r2SCAN with HSE06 band edges predicts that nitrogen incorporated on the oxygen sublattice (N_O) in tetragonal Y2O2Te (yttrium oxytelluride) (I4/mmm, no. 139) (at the allowed chemical potentials that minimize its formation energy) has a formation energy with Fermi level at valence band top (charge +1) of 1.38 eV.
r2SCAN+U+rVV10 gives monoclinic NiP4O11 (nickel ultraphosphate) (P21/c, no. 14) (remark: the magnetic order is undecided) a magnetic moment of 0.1 μB per atom.
r2SCAN+rVV10 predicts that monoclinic Sr2AlGeAs (P21/m, no. 11) has an electron mass (along b) of 0.32 m_e, an electron mass (at 22° from [101]) of 0.43 m_e and an electron mass (at 9° from [10−1]) of 1.3 m_e.
r²SCAN predicts that monoclinic Hf3SnO8 (P2, no. 3) has a mean electronic permittivity of 4.30, a mean static permittivity of 17.9, a mean polar phonon of 77 meV and a mean phonon of 45 meV. As measured, Hf3SnO8 (alloy, Pbcn) has a static permittivity of 13 (dielectric measurement).